{"formula": "thallium gallium telluride", "sg": "I4/mcm", "xc": "r2SCAN+rVV10", "bulk modulus [GPa]": 29}
{"formula": "Sn5Se6", "sg": "C2/m", "xc": "r2SCAN+rVV10", "bulk modulus [GPa]": 42}
{"formula": "Au-Cu-In compound Au₂Cu₃In", "sg": "P-6m2", "xc": "SevenNet-l3i5 (machine-learned potential)", "bulk modulus [GPa]": 112}
{"formula": "zinc silicate", "sg": "I-42m", "xc": "r2SCAN", "bulk modulus [GPa]": 113}
{"formula": "C₃H₂AgN₃O₂", "sg": "P2₁/c", "xc": "r2SCAN+rVV10", "bulk modulus [GPa]": 33}
{"formula": "SrLa₂SnO₆ (strontium lanthanum tin oxide)", "sg": "R-3", "xc": "r2SCAN", "bulk modulus [GPa]": 99}
{"formula": "magnesium tantalate", "sg": "Cmmm", "xc": "PET-OMat-S (machine-learned potential)", "bulk modulus [GPa]": 176, "observed": "MgTa2O6 (P42/mnm): bulk modulus = 205.8 GPa (powder, high-pressure synchrotron X-ray diffraction)"}
{"formula": "CsInSe (cesium indium selenide)", "sg": "Cmcm", "xc": "PBEsol", "bulk modulus [GPa]": 22}
{"formula": "Ti-Zn-Al compound TiZn₂Al₅", "sg": "C2/m", "xc": "r2SCAN", "bulk modulus [GPa]": 81}
{"formula": "monoclinic iron(III) niobate", "sg": "P2/c", "xc": "r2SCAN+U", "bulk modulus [GPa]": 202}
{"formula": "La-Mg-Au-Sn compound La₂MgAu₄Sn", "sg": "P-3m1", "xc": "r2SCAN", "bulk modulus [GPa]": 81}
{"formula": "rhodium(III) oxide", "sg": "Pbcn", "xc": "r2SCAN", "bulk modulus [GPa]": 263}